Calculated properties

## W2S3Se (P3m1), +1.2% biaxial strain in the (0001) plane
PBE+D3(BJ) results
lowest optical phonon at the zone centre (negative if imaginary): 28.34 cm⁻¹

## P4O7S (Cm, No. 8), gap: G0W0
the Bethe-Salpeter equation (on r2SCAN's bands, from G0W0's gap) results
calculated photon energy of the first bright exciton (counted from G0W0's gap): 5.47 eV

## ordered CsBr0.75Cl2.25 (Pm, No. 6)
an optimally tuned hybrid (PBE-based, with a spin-orbit correction) results
calculated excess of the least direct gap over the band gap, by the optimally tuned hybrid: 0.04 eV

## CsAg2TaSe4 (Ama2, No. 40)
r2SCAN+rVV10 results
shear modulus: 6.8 GPa
Young's modulus: 18.3 GPa

## SrNiGe2 (Cmcm, No. 63)
r2SCAN+rVV10 results
calculated band gap: 0.00 eV

## VSbO5 (Cmcm)
hybrid DFT (HSE06) results
calculated band gap: 3.33 eV

## NiAs-type NiSb
DFT (r2SCAN) results
bulk modulus: 124 GPa

## Li2Y4NiO8 (C2/m, No. 12)
r2SCAN+rVV10 results
volume: 12.4 Å³ per atom

## CaBeAsF (P4/nmm, No. 129)
DFT (r2SCAN) results
share of the lattice thermal conductivity that is tunnelling between modes at 300 K by the Boltzmann equation in r2SCAN: 2 %
ratio of the lattice thermal conductivity in r2SCAN at 300 K in the best direction to that in the worst: 2.0
lattice thermal conductivity in r2SCAN at 300 K in the worst direction: 5.82 W/(m K)
mean width of the phonons, as a share of their frequency, in r2SCAN at 300 K: 1.2 %
lattice thermal conductivity in its best direction at 300 K by the Boltzmann equation in r2SCAN: 11.91 W/(m K)
free path beyond which half of the heat is carried at 300 K by the Boltzmann equation in r2SCAN: 16.5 nm

## Na5Mg7Ag2Sb7 (Pm, No. 6)
DFT (r2SCAN) results
volume: 25.7 Å³ per atom

## PbLu2F8 (C2/m)
DFT (r2SCAN) results
calculated band gap: 6.14 eV

## NiFeBO4 (Pnma)
DFT (r2SCAN) results
formation energy: -1.89 eV per atom

## La2CoGaO6 (R-3, No. 148), temperature: 300
Boltzmann equation in PET-MAD, on a structure that the potential relaxed and DFT didn't results
mean lattice thermal conductivity at 300 K by the Boltzmann equation in a learned potential: 2.55 W/(m K)
lattice thermal conductivity in its best direction at 300 K by the Boltzmann equation in a learned potential: 2.99 W/(m K)
lattice thermal conductivity in its worst direction at 300 K by the Boltzmann equation in a learned potential: 2.32 W/(m K)
ratio of the best direction's lattice thermal conductivity to the worst's at 300 K by the Boltzmann equation in a learned potential: 1.29
mean lattice thermal conductivity with one isotope of each element at 300 K by the Boltzmann equation in a learned potential: 2.55 W/(m K)
mean width of the phonons, as a share of their frequency, at 300 K by the Boltzmann equation in a learned potential: 3.8 %

## Pb2SnBrF5 (P4mm, No. 99)
r2SCAN+rVV10 results
volume: 17.7 Å³ per atom

## CsFe2As2 (I4/mmm, No. 139), double counting: following, kelvin: 600
PBEsol+DMFT at 600 K results
magnetic ions' share of the states at the poorer edge of the gap by DMFT, taken as 0 if there is no gap or a wide band sets it: 0.0 %

## Na2Eu2Ti3O10 (I4/mmm)
the Hubbard-I limit (on PBEsol, with multiplets scaled to measurement) results
charge-transfer energy from the filled bands to the 4f shell: 2.08 eV
valence of the lanthanide in the Hubbard-I limit: 3

## LiRhGe (P4/nmm, No. 129)
DFT (PBE) results
formation energy: -0.57 eV per atom

## Mg3B10 (C2/m, No. 12)
DFT (r2SCAN) results
volume: 9.6 Å³ per atom

## Lu2InH2 (I4/mmm, No. 139), element: In
r2SCAN, harmonic results
root-mean-square displacement of In along one axis at 298 K by r2SCAN: 0.091 Å

## NbWC (Pmn21, No. 31)
DFT (PBEsol) results
remark: without LO-TO splitting
highest zone-center phonon frequency: 705 cm⁻¹

## scheelite-type PbWO4 (I41/a, No. 88), (001) slab, 12.2 Å slab
DFT (PBE) results
surface electron affinity: 4.06 eV

## AuAsO4 (C2/c, No. 15)
DFT (r2SCAN) results
net magnetic moment: 0.00 μB per atom

## Hf2NiBeSi2 (P-6m2, No. 187)
DFT (r2SCAN) results
volume: 14.7 Å³ per atom

## SrSn2Si2 (P-3m1, No. 164), in the unit cell of SrAl2Si2
DFT (r2SCAN) results
density of states within about 0.2 eV of the Fermi level: 0.379 states/eV per atom

## ZrSnS3 (Pnma, No. 62), gap: HSE06, wavelength: 589, thickness: 500
r2SCAN+rVV10 with independent particles and HSE06's gap results
spread of the onset of absorption between polarisations: 0.81 eV
absorption coefficient at 589 nm: 2.27 per μm
limiting solar efficiency of a film 500 nm thick: 22.6 %
electronic permittivity by independent particles: 8.74

## pyrite-type PtP2 (Pa-3)
DFT (PBEsol) results
volume: 15.4 Å³ per atom
experiment: volume 15.40 Å³/atom (diffraction)

## Cr2S3 (R-3c, No. 167)
DFT (r2SCAN) results
formation energy: -1.04 eV per atom
experiment: Cr2S3 (phase not stated): formation enthalpy -0.8961 eV/atom (298.15 K)

## MoSSe, sheet, +2% biaxial strain in its plane
GFN1-xTB (tight binding) results
calculated band gap: 0.98 eV

## Nb4CoBe (I422, No. 97)
DFT (r2SCAN) results
density: 8.06 g/cm³
cohesive energy: 5.80 eV/atom
states at Fermi level: 0.853 per eV per atom

## alpha-ThC2 (C2/c)
vdW-DF3-opt2 results
net magnetic moment: 0.00 μB per atom

## antiperovskite Ti3InN
DFT (PBEsol) results
longitudinal speed of sound in a polycrystal: 5.790 km/s
transverse speed of sound in a polycrystal: 2.314 km/s
elastic Debye temperature: 321.6 K

## InAsTe2 (R-3m, No. 166)
HSE06+D3 results
formation energy: -0.08 eV per atom